formula, symmetry, measured, functional, phonon entropy at 50 K [J/(mol K)], phonon entropy at 100 K [J/(mol K)], phonon entropy at 200 K [J/(mol K)], phonon entropy at 298 K [J/(mol K)], phonon entropy at 600 K [J/(mol K)], phonon entropy at 1000 K [J/(mol K)]
scheelite-type barium molybdate (BaMoO4), I41/a, "standard entropy 160.4 J/(mol K) (scheelite, tetragonal, powder, 298 K, integration of relaxation calorimetry data)", DFT (r2SCAN), 17.4, 51.6, 108.6, 151.8, 241.2, 313.2